First-principles data

Compound, Symmetry, System, experiment, Theory, Remark, Result
rhombohedral PbZnTe₂, #160, "nanosheet, 2 layers", -, sX-LDA, doubtful, surface electron affinity 4.47 eV
KNi2P2, C2/m, -, -, r2SCAN, -, field gradient Vzz (K) 1.89 ×10²¹ V/m²; field gradient's asymmetry (K) 0.53; quadrupole coupling size (K) 2.76 MHz; highest NQR line (K) 1.44 MHz; field gradient Vzz (Ni) 3.04 ×10²¹ V/m²; field gradient's asymmetry (Ni) 0.99
rhombohedral Al₂₈SiC₂₀, #148, -, -, SCAN, -, density 2.96 g/cm³
orthorhombic BaMgAg, #62, -, -, r2SCAN, -, volume 30.9 Å³/atom
NpRu2Si2, I4/mmm, -, -, HSE06, -, magnetic moment 0.78 μB/atom
tetragonal MnCoPd₂Pt₈, #107, -, -, r2SCAN, -, density 17.57 g/cm³; mean distance to the nearest neighbour 2.715 Å; lattice constant a 3.898 Å; lattice constant c 23.47 Å; mean distance from the Pt site to its 12 nearest neighbours 2.777 Å
tetragonal MgZrPt₂Sb₂, #122, holes, -, HSE06 with spin–orbit coupling, -, Seebeck coefficient at 300 K (doping 1e+18 per cm³) 314 μV/K; Seebeck coefficient at 300 K (doping 1e+19 per cm³) 152 μV/K; Seebeck coefficient at 300 K (doping 1e+20 per cm³) 75 μV/K
tetragonal CdZnSi₂P₄, #82, at 300 K, -, r2SCAN, -, lattice thermal conductivity 15 W/(m K); isotopically pure lattice thermal conductivity 16 W/(m K); lattice thermal conductivity in 100 nm grains 4.5 W/(m K); lattice thermal diffusivity 8.8 mm²/s; isochoric heat capacity 1.75 MJ/(m³ K); heat capacity weighted anharmonic linewidth percent of frequency 0.74
PbAlF7, P2/c, -, -, r2SCAN, -, density 5.78 g/cm³; cohesive energy 4.21 eV/atom
orthorhombic Fe₁₄CoSi, #65, -, -, r2SCAN, -, bulk modulus 177 GPa
RhSi on top of GaAs(110), -, -, -, r2SCAN with HSE06 band edges, this method failed a lab check: a barrier's change between two contacts on one III–V crystal; this method failed a lab check: a barrier's change between two nitrides or other such compounds on Si or Ge, electron barrier 0.582 eV; hole barrier 0.643 eV
monoclinic YScO₄, #8, +1% biaxial strain in the (010) plane, -, r2SCAN, -, lowest optical phonon at the zone centre (negative if imaginary) 163.9 cm⁻¹; mean electronic relative permittivity 4.187; long-wavelength refractive index (mean over directions) 2.046
hexagonal SrIr, #194, -, -, r2SCAN, -, colour CIELAB (L*) 70; colour CIELAB (a*) -1; colour CIELAB (b*) -2; colour CIELAB (C*) 2
cubic Tl₃VSe₄, #217, "point defect Si_V, in the growth that favours it most", -, r2SCAN+rVV10 with HSE06 band edges, further charges may be stable, formation energy with Fermi level at valence band top (charge +3) -0.36 eV; formation energy with Fermi level at valence band top (charge +2) -0.02 eV; formation energy with Fermi level at valence band top (charge +1) 0.30 eV; formation energy with Fermi level at valence band top (charge -1) 1.27 eV
Hf2FePdSb2, I-42d, electrons, -, r2SCAN with spin–orbit coupling, "The undoped crystal's own electrons and holes change the coefficient by 10 μV/K or more up to 10¹⁹ per cm³ at 900 K, and the second set's often at heavier doping and lower temperature too. Those values hang on the gap, and on giving electrons and holes the same relaxation time. HSE06 gives these bands a gap of 1.20 eV", highest power factor over relaxation time (300 K) 8.3 ×10¹⁰ W/(m K² s); highest power factor over relaxation time (600 K) 30 ×10¹⁰ W/(m K² s); highest power factor over relaxation time (900 K) 56 ×10¹⁰ W/(m K² s)
rhombohedral AgZn₂Ga, #160, -, -, RPA@r2SCAN, -, formation energy -0.01 eV/atom
rhombohedral Hf₂Ni₃Sn₂, #160, -, -, r2SCAN, -, wavelength (dip in reflectance) 390 nm; reflectance (dip in reflectance) 39 %
C6H21Cl3N2, P21, -, -, r2SCAN+rVV10, -, mean Bader charge (C) 0.24 e; mean Bader charge (H) 0.13 e; mean Bader charge (N) -1.10 e; mean Bader charge (Cl) -0.67 e
Sn2PbSiO8, C2/m, -, -, r2SCAN+rVV10, -, formation energy -1.92 eV/atom
C8H6BrN, P-1, -, -, r2SCAN+rVV10, -, quadrupole coupling size (Br) 571 MHz; highest NQR line (Br) 286 MHz
KLi2VO4, I-42m, -, -, PBEsol, -, volume 12.3 Å³/atom
orthorhombic Tl₅Nb₂S₄Br₉, #71, -, -, r2SCAN+rVV10, -, volume 28.6 Å³/atom
tetragonal YNbO₄, #141, -, "YNbO4 (monoclinic fergusonite, C2/c): band gap 4.55 eV (powder, UV-vis diffuse reflectance)", HSE06, -, calculated band gap 5.69 eV
Rb2Si2Se5, C2/c, -2.4% biaxial strain in the (001) plane, -, LDA, -, calculated smallest direct gap 2.183 eV